crystal & symmetry & case & functional & remark & result & measured \\
\hline
La2CoAuC & P4/mmm & - & r²SCAN & - & electric field gradient V_zz at La -28.3 ×10²¹ V/m²; η of the EFG at La 0.25; magnitude of the La quadrupole coupling constant 141 MHz; highest zero-field quadrupole resonance frequency of the La nuclei 30.0 MHz; electric field gradient V_zz at Co -7.25 ×10²¹ V/m²; η of the EFG at Co 0.00 & - \\
Li2Ba4SrGa2P4H2S2 & Imm2 & - & r²SCAN & - & G 21 GPa; Young's modulus E 55 GPa & - \\
LaNiSb & I41md & - & r²SCAN & - & absorption cross section per unit volume of a small sphere in water from 400 to 700 nm 17 μm²/μm³; absorption cross section per unit volume of a small sphere in water from 700 to 1350 nm 6.0 μm²/μm³ & - \\
Zr3IrCoNiAl3 & P-6 & (0001) in-plane biaxial strain of +3.6%, no out-of-plane cell relaxation & GGA-PBEsol & - & density of states N(E) averaged over approximately E_F ± 0.2 eV 0.551 states/eV per atom; average in-plane stress (tensile positive) 10.52 GPa & - \\
Sr3ZnMg3Si2 & P-62m & - & r²SCAN & - & volume per atom 26.1 Å³ per atom & - \\
sodium metagallate & Pna21 & holes & r²SCAN + SOC & - & Seebeck coefficient S at T = 900 K and doping concentration 1e+18 cm⁻³ 886 uV/K; Seebeck coefficient S at T = 900 K and doping concentration 1e+19 cm⁻³ 688 uV/K; Seebeck coefficient S at T = 900 K and doping concentration 1e+20 cm⁻³ 490 uV/K; Seebeck coefficient S at T = 900 K and doping concentration 1e+21 cm⁻³ 294 uV/K & - \\
GeS(001) [Pnma] with a V3Sb(100) [Pm-3n] overlayer & - & - & r²SCAN+rVV10 & - & shortest distance across the interface 2.25 Å; potential step due to the interface dipole -0.970 eV & - \\
KCoPO4·H2O & Pc & - & r²SCAN+U & - & rms displacement of O along the a axis at 298 K 0.103 Å; b-axis RMS displacement of O at 298 K 0.114 Å; rms thermal displacement of O atoms parallel to c at 298 K 0.107 Å & - \\
CoAl11 & P-3m1 & neutral B at an interstitial site (B_i), calculated in a cell of 48 atoms & GGA-PBEsol & - & maximum displacement of a host atom from its unrelaxed position 0.137 Å & - \\
Cu2HgSnTe4 & I-42m & Cu on Sn's site, in the growth that favours it most & r²SCAN+rVV10 with HSE06 band edges & further charges may be stable & E_form at the VBM (q = 0) 1.41 eV; E_form at the VBM (q = -1) 1.44 eV; E_form at the VBM (q = -2) 1.76 eV & - \\
YB12 on ZnS(001) & - & - & r²SCAN & - & specific interface energy γ_i 1.40 J/m2 & - \\
Ag3Sn & Imm2 & (100)-oriented surface, thickness t = 9.4 Å & HLE17 & - & workfunction 4.76 eV & - \\
Ca(OH)Cl & P63mc & - & r²SCAN & - & one-dimensional rms displacement of Ca atoms at 0 K 0.054 Å; one-dimensional rms displacement of O atoms at 0 K 0.064 Å; one-dimensional rms displacement of H atoms at 0 K 0.147 Å; one-dimensional rms displacement of Cl atoms at 0 K 0.060 Å & - \\
La2CoZnC & P4/mmm & - & r²SCAN & - & Bader partial charge averaged over La sites 1.37 e; Bader partial charge averaged over Co sites -0.17 e; Bader partial charge averaged over Zn sites -1.05 e; Bader partial charge averaged over C sites -1.53 e & - \\
Ti2Fe3Sb2 & R3m & - & r²SCAN & - & inverse volume compressibility 85.4 GPa & - \\
Fe5CoTe6 & R-3 & - & HSE & - & density of states N(E) averaged over approximately E_F ± 0.4 eV 0.272 states/eV per atom; electron spin polarization in an energy window around E_F 56.81 %; max. atomic spin moment m_s 3.504 μB & - \\
barium titanium selenide & Cmc21 & - & HSE & - & calculated band-gap energy 0.05 eV & BaTiSe3 (P31c): band gap = 0.2 eV (lowest absorption edge in polarised infrared transmission) \\
RbCaHgCl5 & C2/c & - & r²SCAN+rVV10 & - & ΔH_f -1.93 eV/atom & - \\
Ni3Pt4Al2 & C2/m & - & r²SCAN & - & G 76.2 GPa; Young's modulus E 205 GPa; negative ratio of transverse to axial strain 0.34; ρ_calc 14 g/cm3; inverse volume compressibility 218 GPa; elastic anisotropy (universal index) 0.72 & - \\
SrRuN3 & P2/m & for T = 300 K & r²SCAN & - & 50% thermal conductivity accumulation frequency 57 cm⁻¹; 90% thermal conductivity accumulation frequency 158 cm⁻¹ & - \\
Sc2H4S & R-3m & - & r²SCAN & - & g(E_F) 0.007 per eV per atom & - \\
MgSc2GeN4 & I-42m & keeping the MgSc2SiN4 lattice & r²SCAN & - & calculated band-gap energy 3.35 eV & - \\
Rb3LaEr2Te6 & C2/m & - & r²SCAN+rVV10 & - & minimum Er–Te interatomic distance 3.08 Å; minimum La–Te interatomic distance 3.21 Å; minimum Rb–Te interatomic distance 3.55 Å & - \\
Cr3BO6 & Pnma & at 300 K & r²SCAN+U & - & phonon thermal conductivity 35 W/m·K; κ_L (isotopically pure) 35 W/m·K; κ_L at 100 nm grain size 15 W/m·K; lattice component of thermal diffusivity 12 mm²/s; C_V 2.87 MJ/(m³ K); anharmonic phonon line width in % of frequency (heat-capacity-weighted average) 0.56 & - \\